Simulation summary

Task: estimate the HSE06 result for ScSbNi2O6 (R3) (remark: not the ground state).
Answer: volume 10.8 Å³/atom

Task: estimate the r2SCAN result for Y3W2SbO12 (No. 3).
Answer: volume 12.6 Å³/atom

Task: estimate the r2SCAN result for Ba5Sr2Ca5 (C2/m).
Answer: volume 54.0 Å³/atom

Q: What does CHGNet 0.3.0 (machine-learned potential) give for ζ′-Au5Sn (-0.75% axial strain in the [0001] direction)?
A: The volume is 19.1 Å³/atom.
When unstrained Au5Sn (R32) is measured, the volume is 17.88 Å³/atom (diffraction).

Q: What does r2SCAN give for AuNiO2 (R-3m)?
A: The volume is 11.4 Å³/atom.

Q: What does PET-OMat-S+D3(BJ) (machine-learned potential) give for dicopper tin trisulfide (No. 9)?
A: The volume is 19.6 Å³/atom.
When it is measured, the volume is 20.06 Å³/atom (293 K, diffraction).

Q: What does r2SCAN give for Fe16SiC4 (C2/m)?
A: The volume is 10.3 Å³/atom.

Task: estimate the r2SCAN+rVV10 result for Ta2WSe2S4 (P3m1).
Answer: volume 20.5 Å³/atom